Compound	Space group	System	Method	Result
MgZnS₂	No. 115	-	a hybrid's calculation of manganese's light (HSE06 ΔSCF on r2SCAN+U's structure, scaled to measurement)	Mn²⁺ emission energy 2.16 eV
InGa6As7	R3m	-2.4% biaxial strain in the (0001) plane, other dimensions held	GW (G0W0@r2SCAN)	computed direct gap Eg,dir 1.321 eV